Computed values

At the r2SCAN+U level, BiInMnO$_6$ [P$\bar{3}$1c] shows a largest sphere-integrated spin magnetic moment of 2.59 μB. According to r²SCAN, CsHSn [P2$_1$/m] has a G$_{Hill}$ of 5.33 GPa, a polycrystalline Young's modulus (Hill) of 13.97 GPa, a ν$_H$ of 0.312, a longitudinal wave velocity of the polycrystalline aggregate of 2.182 km s⁻¹ and a polycrystalline transverse sound velocity of 1.141 km s⁻¹. According to r²SCAN, Ni2VSe4 [C2/m] has an average volume per atom of 18.0 Å3/atom. According to r2SCAN+rVV10, H$_4$NNaS [R$\bar{3}$m] has an average volume per atom of 12.3 Å3/atom. At the r²SCAN level, cubic double perovskite Ba$_2$O$_6$ScTa (at 600 K) shows a third-order anharmonic force in classically sampled thermal configurations as a percent of the harmonic force of 20, a percentage contribution of four-phonon processes to the scattering of heat-carrying phonons of 14 and a percentage of lattice thermal conductivity from wave-like tunnelling of 13. At the r2SCAN+U+rVV10 level, Cl$_6$CrSrTl [P$\bar{3}$1c] shows a magnetic moment of 0.00 μB per atom. At the r²SCAN level, CuPtPS2 [Cmc21] shows a largest ω$_{LO}$ among the polar modes of 490 cm⁻¹. According to r²SCAN, Al$_4$Pd$_8$Y [I4/mmm] (remark: metallic, and in good metals electrons carry most of the heat) has a Pugh's ratio B/G of 2.79, a longitudinal wave velocity of 5.09 km s⁻¹, a transverse elastic wave velocity v$_t$ of 2.51 km s⁻¹, a mean sound speed of 2.82 km s⁻¹, a Debye temperature (Θ$_D$) of 335 K and a minimum phonon thermal conductivity of 0.90 W/m·K. At the r2SCAN + SOC level, LaYO2Te [I4mm] shows an undoped a-axis Seebeck coefficient at 900 K of 760 μV/K and an intrinsic Seebeck coefficient along the c axis at 900 K of 1055 μV/K. At the r²SCAN level, AlC$_2$Hf$_4$In [P$\bar{6}$m2] shows an average QTAIM atomic volume of Hf of 14.2 Å3, an average QTAIM atomic volume of In of 27.3 Å3, an average QTAIM atomic volume of Al of 24.4 Å3 and an average QTAIM atomic volume of C of 14.0 Å3. According to r²SCAN, AuCoH$_6$Na$_2$ [P$\bar{3}$m1] has a Co 3d orbital occupancy per atom of 8.0, a mean energy of the filled cobalt 3d states measured from the valence band edge of -1.38 eV, an Au 5d orbital occupancy per atom of 9.7, a mean energy of the filled gold 5d states measured from the valence band edge of -3.33 eV, a H 1s orbital occupancy per atom of 1.3 and a mean energy of the filled hydrogen 1s states measured from the valence band edge of -3.93 eV. At the r2SCAN+rVV10 level, C12H24Si3 [Fdd2] shows a ∂E$_g$/∂p of -103 meV/GPa, a theoretical dE_g/d ln V of 0.87 eV, a theoretical dE_g^dir/d ln V of 0.78 eV and an inverse volume compressibility of 8.4 GPa. At the DD-r2SCANH level, KO$_2$Tl [P$\bar{3}$m1] (on the lattice of KInO2) shows a theoretical lowest direct bandgap of 3.197 eV. At the r²SCAN level, Ga5AsSb4 [I-4] (on the lattice of In5AsSb4) shows an avg. NN distance r$_{NN}$ of 2.742 Å and an avg. NN distance at the Ga site (4 neighbors) of 2.802 Å. According to HSE06, LiTa3O8 [P21/c] has a low-frequency dielectric constant of 27.9. At the r²SCAN level, Al$_2$H$_3$O$_9$P$_3$ [P6$_3$/m] shows a low-frequency dielectric constant of 5.0. According to r2SCAN+U shifted to the HSE06 gap, Ba$_2$FeO$_9$V$_2$ [P2$_1$/m] has a theoretical absorption onset energy minus bandgap of 0.39 eV, an E$_{onset}$ (direct absorption, α = 10/μm) of 3.42 eV, a direct absorption coefficient at 589 nm of 0.20 per μm and an ideal solar cell efficiency η (thickness L = 0.5 μm, direct absorption) of 15.5 %. At the r2SCAN+rVV10 level, Cl$_7$INb$_3$ [P3m1] shows a net magnetic moment of the monolayer of 1 μB per formula unit, a geometric thickness of one layer (without vdW radii) of 3.85 Å, a lattice strain on going from bulk to free-standing monolayer of 0.0 %, a bulk interlayer spacing of 6.82 Å and a distance of closest approach between atoms of different layers of 3.59 Å. According to r²SCAN, AgGa$_5$In$_4$ [C2] has a Ga–Ga nearest-neighbor distance of 2.66 Å, a nearest-neighbour Ag–Ga distance of 2.77 Å and a nearest-neighbour In–Ga distance of 2.88 Å. According to PET-MAD-S 1.6 (machine-learned potential), a (11$\bar{2}$0)-oriented Pt$_2$RhRu$_3$ surface [P3m1] (4.1 Å film) has a surface formation energy of 2.71 J/m^2. At the HSE06 level, monoclinic InSe [C2/m] shows a high-frequency relative permittivity of 9.49, a n of 3.08, a birefringence magnitude of 0.653, a reflectivity below the band gap of 0.260 and an electronic polarizability volume of 9.40 Å³ per formula unit. Experimentally, InSe (layered, R3m) has an electronic permittivity of 7 (along c, reflectivity). At the r²SCAN level, substitutional Na on the Ta site ($\mathrm{Na_{Ta}}$) (site 1 of 3) in HfN$_6$Ta$_3$Zr$_2$ [P3m1] (1 in 12) shows a DOS within ~0.4 eV of E$_F$ of 0.255 states/eV per atom. According to r²SCAN, La5YN5 [C2/m] has a hyperbolic window width of 0.12 eV and a mean imaginary part of the interband dielectric function from 800 to 2500 nm of 2.9. According to PET-MAD-S 1.6 (machine-learned potential), AsB$_4$N$_2$P [R3m] has an average volume per atom of 9.2 Å3/atom.